Computed values

Task: estimate the r²SCAN result for WRhPt3 (C2/c).
Answer: volume-specific absorption cross-section σ_abs/V of a small sphere in H₂O (400–700 nm) 7.4 μm²/μm³ and volume-specific absorption cross-section σ_abs/V of a small sphere in H₂O (700–1350 nm) 2.9 μm²/μm³

Task: estimate the r2SCAN+rVV10 with HSE06 band edges result for the lanthanum rhodate (110) [Pnma]/SrCu2O2 (100) [I4_1/amd] interface.
Answer: valence band discontinuity ΔEv (positive if higher in LaRhO3) -0.02 eV and conduction band discontinuity ΔEc (positive if higher in LaRhO3) -0.97 eV

Q: What does HSEsol give for VPt4 (I4/m, #87)?
A: The volume is 14.3 Å³ per atom.

Task: estimate the r²SCAN result for Ir2ZnSi (P4/mmm, #123).
Answer: shear modulus μ 97.2 GPa, elastic modulus 257 GPa, Poisson's ratio 0.32, theoretical density 14.9 g/cm3, bulk modulus B 233 GPa and universal anisotropy index A^U 0.54

Q: What does r²SCAN give for stronadelphite (strontium fluoroapatite)?
A: The ab-plane effective electron mass is 0.50 m0 and the electron mass parallel to the c-axis is 0.49 m0.

Task: estimate the r²SCAN result for Cr5GeB2 (I4/mcm, #140).
Answer: ρλ along the worst axis 72.2 ×10⁻¹⁶ Ω m²

Q: What does r2SCAN+D3(BJ) give for a 2D sheet of ordered GaTe0.5Se0.5 (bilayer, parallel stacking, Se above a hollow site) (remark: doubtful)?
A: The ionization potential is 5.02 eV.

Q: What does r²SCAN give for BaLa2O2 (I4/mmm, #139)?
A: The volume is 34.7 Å³ per atom.

Task: estimate the HSE result for Bi3MoO7 (C2, #5).
Answer: heat of formation -1.37 eV atom⁻¹

Q: What does HSE give for NdAsSe (P2_1/m, #11) (remark: 4f levels left out)?
A: The calculated Eg is 0.19 eV.

Task: estimate the r²SCAN result for Ba2Pt4InGa3 (P-4m2, #115).
Answer: bulk modulus B0 91 GPa

Q: What does r2SCAN+rVV10 give for PbCe2Cl2 (P-3m1, #164)?
A: The volume is 30.0 Å³ per atom.

Task: estimate the Boltzmann equation in PET-MAD, on a structure that the potential relaxed and DFT didn't result for CsHgGaSe3 (C2/c, #15) (temperature: 300).
Answer: κC/(κP + κC) at 300 K (phonon BTE, ML potential) 32.77 %, fraction of the scattering of heat-carrying phonons arising from four-phonon (4ph) processes at 300 K in a Boltzmann transport calculation with a machine learning interatomic potential (MLIP) 14.1 %, cutoff MFP giving half of the total lattice thermal conductivity at 300 K by the BTE with a machine-learned force field 15.1 nm, lattice contribution to the a-axis thermal conductivity at 300 K (MLFF + BTE) 0.61 W m⁻¹ K⁻¹, phononic thermal conductivity κph parallel to the crystallographic b axis at 300 K from the BTE with a machine learning potential (MLP) 0.60 W m⁻¹ K⁻¹ and MLIP-based BTE lattice thermal conductivity along c at 300 K 0.28 W m⁻¹ K⁻¹

Task: estimate the RPA+ on r2SCAN's orbitals result for the Al–vacancy pair moving on the Zn sublattice in ZnS (zinc monosulfide) (zinc-blende, 1- charge state) (remark: this method missed its lab check).
Answer: E_mig for diffusion in three dimensions 1.46 eV

Task: estimate the r²SCAN result for CsTaCl2F4 (P42/mcm).
Answer: mean Bader atomic volume of cesium 37.9 Å3, mean Bader atomic volume of tantalum 9.3 Å3, mean Bader atomic volume of chlorine 32.3 Å3 and mean Bader atomic volume of fluorine 17.5 Å3

Q: What does revM06 give for In2Si2O7 (Fd-3m) (-1% biaxial strain in the (001) plane)?
A: The calculated Eg (direct) is 6.541 eV.

Q: What does r2SCAN+rVV10 give for C12H8ClNO2S2 (P-1, #2)?
A: The heat of formation is -0.02 eV atom⁻¹.

Q: What does r²SCAN give for ScSn3 (Cmcm, #63)?
A: The stiffness coefficient c11 is 107 GPa, the stiffness coefficient c12 is 37.1 GPa, the stiffness coefficient c13 is 54.2 GPa, the stiffness coefficient c22 is 108 GPa, the stiffness coefficient c23 is 37.7 GPa and the stiffness coefficient c33 is 114 GPa.

Q: What does r2SCAN+rVV10 give for Ga2S3 (digallium trisulfide) (R-3m, #166)?
A: The principal EFG component Vzz at the Ga site is 5.02 ×10²¹ V/m², the Ga quadrupolar asymmetry parameter ηQ is 0.00, the unsigned quadrupole coupling constant (QCC) of Ga is 20.7 MHz and the max. NQR freq. (Ga) is 10.4 MHz.

Task: estimate the r²SCAN result for K2HgCl4·H2O (Pbam, #55).
Answer: rms displacement u_rms of K along [100] at T = 298 K 0.165 Å, root mean square displacement (RMSD) of K along the crystallographic b axis at 298 K 0.161 Å, rms vibrational amplitude of potassium in the c direction at 298 K 0.180 Å, rms displacement u_rms of Hg along [100] at T = 298 K 0.195 Å, root mean square displacement (RMSD) of Hg along the crystallographic b axis at 298 K 0.146 Å and rms vibrational amplitude of mercury in the c direction at 298 K 0.218 Å

Q: What does r2SCAN+D3(BJ) give for ordered Ta2Se0.25S0.75 (I4mm, #107) (pressure: 6 GPa)?
A: The density of electronic states g(E) within roughly 0.4 eV on either side of the Fermi level is 0.448 states/eV per atom.

Task: estimate the r2SCAN's bands fitted to HSE06's (with spin-orbit coupling) result for BaCu2GeSe4 (P3_121, #152).
Answer: input bandgap (HSE06+SOC) 1.60 eV

Q: What does HSE give for Ti at the Zr position (TiZr) in ZrSiO4 glass (remark: this method missed its lab check; a learned potential made the glass)?
A: The σ of the vertical level E − EV over sites, q = +1 → 0 is 0.33 eV, the σ of the vertical level E − EV over sites, q = 0 → -1 is 0.22 eV and the σ of the vertical level E − EV over sites, q = -1 → 0 is 0.37 eV.

Q: What does r2SCAN shifted to the HSE06 gap give for RaBiPtO6 (P312)?
A: The calculated energy difference ΔE (absorption onset minus band gap) is 0.15 eV, the absorption threshold for vertical transitions at α = 10 μm⁻¹ is 1.40 eV and the ideal PCE at 0.5 μm absorber thickness (direct transitions only) is 28.7 %.

Q: What does PBEsol+DMFT give for Cs2CrClBr5 (I4mm) (+1.2% biaxial strain in the (001) plane)?
A: The highest long-lived on-site d-electron moment in the paramagnetic (PM) phase is 3.122 μ_B and the max. instantaneous d moment is 3.359 μ_B.

Task: estimate the HSE result for Y4C3 (I-43d, #220).
Answer: calculated Eg 1.15 eV

Q: What does r²SCAN give for TlBi2ScO6 (R3, #146)?
A: The avg. Bader charge (Tl) is 1.60 e, the avg. Bader charge (Bi) is 1.92 e, the avg. Bader charge (Sc) is 2.09 e and the avg. Bader charge (O) is -1.25 e.

Q: What does r2SCAN+D3(BJ) give for Bi4S3 (R-3m, #166)?
A: The theoretical density is 7.727 g/cm3, the mean NN distance is 2.854 Å, the length of lattice vector a is 4.161 Å, the c-axis lattice parameter is 80.17 Å and the S-site bond distance averaged over the first neighbor shell is 2.873 Å.
In the lab, Bi4S3 (ikunolite, R-3m) shows a density of 7.97 g/cm³.

Task: estimate the r²SCAN result for Mg3PdAg2 (P4/mmm, #123).
Answer: reflectance at a wavelength of 450 nm 72 %, reflectance at a wavelength of 550 nm 71 %, reflectance at a wavelength of 633 nm 75 % and reflectance at a wavelength of 650 nm 79 %

Task: estimate the r2SCAN+rVV10 result for Cs4RbK3I8 (R-3m).
Answer: 5p-projected electron count per Cs site in the occupied bands 6.0, occupied Cs 5p band center relative to the valence band maximum -6.93 eV, 4p-projected electron count per Rb site in the occupied bands 6.0, occupied Rb 4p band center relative to the valence band maximum -9.26 eV, 3p-projected electron count per K site in the occupied bands 6.0 and occupied K 3p band center relative to the valence band maximum -12.27 eV

Q: What does r2SCAN+rVV10 shifted to the HSE06 gap give for RbTl3Ce2S6 (C2/m, #12)?
A: The static index of refraction (electronic only) is 2.69, the electronic dielectric constant is 7.25, the refractive index n (λ = 589 nm) is 2.77, the static electronic birefringence is 0.351, the optical birefringence at 589 nm is 0.158 and the absorption threshold for vertical transitions at α = 1 μm⁻¹ is 1.51 eV.

Task: estimate the r2SCAN+rVV10 result for C6H2N3Cl3 (P2_1, #4).
Answer: volume 13.9 Å³ per atom
Measurements on it find a volume of 14.43 Å³/atom (80 K, diffraction).